LiTlUTe3 (Cmcm, #63) | r2SCAN+rVV10 | valence-band separation Ev1 − Ev2 within the VBM spin channel: 0.00 eV
PuBr3 (Cmcm) | rVV10+SOC | total magnetic moment per atom: 1.18 μB per atom
4H-SiC (P63mc), Mg on Si's site next to vanadium (V, which isn't a vacancy) on Si's site | HSE06 hybrid DFT | binding energy (positive means attraction) for Mg_Si[0] + V_Si[+] -> (Mg_Si-V_Si)[+]: 0.55 eV | binding energy (positive means attraction) for Mg_Si[-] + V_Si[+] -> (Mg_Si-V_Si)[0]: 0.90 eV | binding energy (positive means attraction) for Mg_Si[-] + V_Si[0] -> (Mg_Si-V_Si)[-]: 1.27 eV | binding energy (positive means attraction) for Mg_Si[2-] + V_Si[0] -> (Mg_Si-V_Si)[2-]: 0.39 eV
cubic LiI(110)/tetragonal AgGaSe2(101) interface | r2SCAN+rVV10 | interface separation energy: 0.30 J m-2 | minimum atom–atom distance between film and substrate: 2.54 Å | dipole potential step across the interface: -0.61 eV
RbAuCl4 (C2/c) | BEEF-vdW | ΔEf: -1.08 eV atom⁻¹ [experiment: formation enthalpy -614 kJ/mol (isoperibol solution calorimetry)]
HfNiAl (P-62m, #189), Ag incorporated on the Ni sublattice (6-fold site), 1 out of 9 | HSE06 hybrid DFT (remark: doubtful: it includes the strain energy of another functional's geometry) | substitutional energy: 2.13 eV
Ni7PtSi8 (P-1, #2), T = 300 K | r2SCAN meta-GGA (remark: metallic, and in good metals electrons carry most of the heat; the lattice part leaves out scattering by electrons, so may be too high) | lattice thermal conductivity κL: 4.9 W/m·K | κ_lat without phonon-isotope scattering: 4.9 W/m·K | lattice thermal conductivity at a grain size of 100 nm: 3.1 W/m·K | lattice contribution to the thermal diffusivity: 1.7 mm²/s | CV/V: 2.94 MJ/(m³ K) | heat-capacity-weighted anharmonic linewidth-to-frequency ratio in percent: 1.2
Ti10BSb6 (P-31m) | r2SCAN meta-GGA | electric field gradient Vzz at B: -0.29 ×10²¹ V/m² | B-site field-gradient asymmetry parameter: 0.00 | unsigned quadrupole coupling constant (QCC) of B: 0.280 MHz | highest pure quadrupole resonance frequency of boron: 0.140 MHz | electric field gradient Vzz at Sb: -14.0 ×10²¹ V/m² | Sb-site field-gradient asymmetry parameter: 0.86
Ba2Mg2Sb2O (P63/mmc, #194) | GGA-PBEsol | average electron effective mass: 0.28 m_0
CaLa2Ni4Al2 (C2/m, #12) | r2SCAN meta-GGA | free-carrier plasma frequency: 3.21 eV | Fermi-surface rms average of vF: 3.69 ×10⁵ m/s | product of electrical resistivity ρ and carrier mean free path λ: 18.6 ×10⁻¹⁶ Ω m² | plasma frequency along the direction where it is lowest: 2.56 eV | plasma frequency along the direction where it is highest: 4.04 eV | electrical resistivity times electron mean free path (ρ·λ) for transport along the best axis: 12.7 ×10⁻¹⁶ Ω m²
NiIrPt (P4mm, #99) | r2SCAN meta-GGA | DOS at EF with SOC: 0.86 per eV per atom | cohesion energy calculated with SO coupling: 5.40 eV atom⁻¹
Ta2Sb2S7 (Imm2, #44) | r2SCAN+rVV10 shifted to the HSE06 gap | theoretical E_onset − Eg: 0.36 eV | E_onset (direct absorption, α = 10/μm): 1.10 eV | direct absorption coefficient at 589 nm: 5.0 per μm | ideal PCE at 0.5 μm absorber thickness (direct transitions only): 16.3 %
Sr2PaCl8 (C2/m) | r2SCAN+rVV10 | theoretical E_gap: 1.18 eV
rhombohedral tetracesium lead hexabromide | r2SCAN0 | ΔEf: -1.86 eV atom⁻¹
Y3Sc2 (C2/c, #15) | r2SCAN meta-GGA | atomic volume: 29.8 Å³ per atom
ZrWMo (Imma), (011) surface, ending in half a plane of W over Zr | r2SCAN meta-GGA | displacement of surface tungsten atoms away from the middle of the slab: -0.29 Å
diamond-cubic Ge (Fd-3m), vacancy of Ge next to interstitial H | HSE06 hybrid DFT | total magnetic moment in charge state 0: 1 Bohr magnetons | total magnetic moment in charge state -2: 1 Bohr magnetons | total magnetic moment in charge state -3: 0 Bohr magnetons
tetragonal thallium monoselenide, positive charge carriers (holes) | HSE06 + spin-orbit coupling | S (900 K, doping 1e+18 cm⁻³): -86 μV K⁻¹ | S (900 K, doping 1e+19 cm⁻³): 216 μV K⁻¹ | S (900 K, doping 1e+20 cm⁻³): 152 μV K⁻¹
BaCuIn (Pnma) | r2SCAN meta-GGA | interband contribution to ε2 at 0.5 eV: 38 | interband contribution to ε2 at 0.75 eV: 43 | interband contribution to ε2 at 1 eV: 35 | interband contribution to ε2 at 1.25 eV: 35 | interband contribution to ε2 at 1.5 eV: 31 | interband contribution to ε2 at 2 eV: 18
Cs2RbKV2O7 (C2/m, #12) | r2SCAN meta-GGA | unsigned quadrupole coupling constant (QCC) of Rb: 7.08 MHz | highest pure quadrupole resonance frequency of rubidium: 3.81 MHz | electric field gradient Vzz at K: 3.60 ×10²¹ V/m² | K-site field-gradient asymmetry parameter: 0.37 | unsigned quadrupole coupling constant (QCC) of K: 5.24 MHz | highest pure quadrupole resonance frequency of potassium: 2.68 MHz
Hg2ReF6 (Cmmm, #65) | r2SCAN+rVV10 | electric field gradient Vzz at Re: 34.2 ×10²¹ V/m² | Re-site field-gradient asymmetry parameter: 0.41 | unsigned quadrupole coupling constant (QCC) of Re: 1603 MHz | highest pure quadrupole resonance frequency of rhenium: 466 MHz
Nb2Co2Zn (P4/mbm) | r2SCAN meta-GGA | elastic shear modulus: 78.0 GPa | Young's modulus: 204 GPa | negative ratio of transverse to axial strain: 0.30 | volumetric mass density: 8.57 g/cm3 | inverse volume compressibility: 173 GPa | elastic anisotropy index Aᵁ: 0.28
Sr3Cu2Zn2As4 (P-3m1, #164), T = 300 K | r2SCAN meta-GGA | lattice thermal conductivity κL: 4.2 W/m·K | κ_lat without phonon-isotope scattering: 4.2 W/m·K | lattice thermal conductivity at a grain size of 100 nm: 2.9 W/m·K | lattice contribution to the thermal diffusivity: 2.4 mm²/s | CV/V: 1.78 MJ/(m³ K) | heat-capacity-weighted anharmonic linewidth-to-frequency ratio in percent: 1.6
non-crystalline Ti0.73Bi0.27O1.87 | r2SCAN+rVV10 (remark: a learned potential made the glass) | dielectric constant (electronic part): 5.53 | static dielectric constant: 37.6